Computed values

- MgRuCl6 (space group P-31m): r²SCAN+rVV10 E(VB) − E(VB−1) in the spin channel of the valence-band maximum 0.52 eV
- SrTeO3·H2O (space group P21/c): DFT-HSE06 theoretical minimum direct band gap 5.21 eV, theoretical fundamental gap including spin–orbit effects 5.18 eV, theoretical lowest direct energy gap with spin–orbit effects 5.18 eV
- C6H4Ag2N4 (space group P21/c): r²SCAN+rVV10 slope of Eg versus pressure -76.3 meV/GPa, theoretical band gap volume deformation potential 1.50 eV, theoretical rate of change of the minimum vertical gap with the natural logarithm of volume 1.43 eV, bulk modulus (K) 19.7 GPa
- C18H12F4 (space group P-1): r²SCAN+rVV10 hull distance 247 meV/atom, atomization energy per atom 5.23 eV per atom, ρ 1.54 g/cc
- Li6O(PO4)Br (space group F-43m), (2 1 1) surface, top layer Li2O2, then O2P (out of O2PBr) and Li, from the bulk band edges: DFT-r2SCAN surface IP 6.47 eV
- Hf2Co2Ni5 (space group C2/m): DFT-r2SCAN Fermi-level density of states g(EF) in the presence of SOC 0.65 per eV per atom, cohesive energy Ec including the spin-orbit interaction 5.27 eV per atom
- Ba4PdPt3 (space group Pmm2): DFT-r2SCAN spectral position of the reflectivity minimum 430 nm, dip reflectance 41 %
- Rb2(N3)Br (space group P4/mbm): r²SCAN+rVV10 hull distance 0.0 meV/atom, atomization energy per atom 3.75 eV per atom, ρ 3.50 g/cc
- La4Ag2InAl (space group R-3m): DFT-r2SCAN formation energy per atom -0.38 eV per atom
- cinnabar-phase cadmium(II) telluride, -0.5% uniaxial strain along [1-100]: PET-MAD-S 1.6+D3(BJ) (machine-learned potential) (remark: without LO-TO splitting) highest optical phonon frequency at Γ 166 cm-1; vs experiment: unstrained CdTe (F-43m): highest zone-centre phonon 141 cm⁻¹ (Raman scattering)
- CrPdP (space group P-62m), (0001) surface, top layer Cr3P, then Pd3P2 and, on the other side, top layer Pd3P2, then Cr3P: DFT-r2SCAN mean E_surf 1.42 J/m2, mean surface stress (fxx + fyy)/2 (tension positive) 1.1 N/m
- C16H14CdN4O2Se2 (space group P21/c): r²SCAN+rVV10 bulk modulus K 12 GPa
- CoNi9Zn2 (space group P4/mmm): DFT-r2SCAN magnetization 0.64 T, Fermi-level spin polarization -52 %
- CaLaCuSeS2 (space group Cmcm): DFT-r2SCAN slope of Eg versus pressure 14.0 meV/GPa, theoretical band gap volume deformation potential -0.66 eV, theoretical rate of change of the minimum vertical gap with the natural logarithm of volume -0.83 eV, bulk modulus (K) 47.3 GPa
- Fe5Co2Pd (space group R3m): MACE-MPA-0 (machine-learned potential) Hill-averaged shear modulus GH 71.85 GPa, E_VRH 190.1 GPa, elastic modulus C11 308.1 GPa, elastic modulus C12 131.0 GPa, elastic modulus C13 99.17 GPa, elastic modulus C33 332.1 GPa
- wolframite-type MnReO4: DFT-HSE06 theoretical minimum direct band gap 1.61 eV
- Ba3Cr2Se6 (space group R-3c), temperature: 300, mass of: Ba, mass: 226.0: Boltzmann equation in r²SCAN, with Ba's mass set to 226 (remark: without scattering by spins) orientation-averaged phonon thermal conductivity at room temperature from the Boltzmann transport equation using r²SCAN and a modified mass for one element 1.12 W/m·K, maximum directional κL at room temperature from the r2SCAN phonon Boltzmann transport equation with one element's mass modified 1.40 W/m·K, lattice thermal conductivity along the least conductive direction at room temperature (BTE, r2SCAN, one element's atomic mass modified) 0.98 W/m·K, lattice thermal conductivity anisotropy κ_max/κ_min at room temperature with one element's mass changed (BTE, r2SCAN) 1.43, orientationally averaged lattice thermal conductivity κl at room temperature with monoisotopic elements and mass substitution on one species (Peierls–Boltzmann equation, r2SCAN) 1.13 W/m·K, a-axis lattice thermal conductivity κ_lat at room temperature with mass substitution on one element (r2SCAN, phonon BTE) 0.98 W/m·K
- RbCdAuS2 (space group Pcca): r²SCAN+rVV10 √⟨u²⟩ per Cartesian component for Rb at 0 K 0.058 Å, √⟨u²⟩ per Cartesian component for Cd at 0 K 0.050 Å, √⟨u²⟩ per Cartesian component for Au at 0 K 0.044 Å, √⟨u²⟩ per Cartesian component for S at 0 K 0.058 Å
- Co2AgCu (space group P4mm): PBEsol+DMFT largest long-lived d-shell local moment in the paramagnetic state 1.219 μ_B, max. instantaneous d moment 1.738 μ_B, m*/m_band 3.632
- CaAl2SiO6 (space group Cc), Al on Si's site: r²SCAN with HSE06 band edges (remark: further charges may be stable) emission FWHM at room temperature for electron capture in charge state 0 0.76 eV
- beta-HgS (space group F-43m), Cl on S's site, in the growth that favours it most: r²SCAN+rVV10 with HSE06 band edges defect formation energy with EF halfway between the VBM and CBM -0.24 eV
- tetragonal KN3 (space group I4/mcm): r²SCAN+D3(BJ) volume 15.9 Å3/atom; vs experiment: volume 16.62 Å³/atom (diffraction)
- Mn2SnS4 (space group P2/m): DFT-r2SCAN worst-axis resistivity scaling figure of merit ρ0 × λ 61.5 ×10⁻¹⁶ Ω m², current spin polarisation P 42 %
- ottemannite ditin trisulfide (space group Pnma): r²SCAN+rVV10 slope of Eg versus pressure -146 meV/GPa, theoretical band gap volume deformation potential 3.95 eV, theoretical rate of change of the minimum vertical gap with the natural logarithm of volume 4.00 eV, bulk modulus (K) 27.0 GPa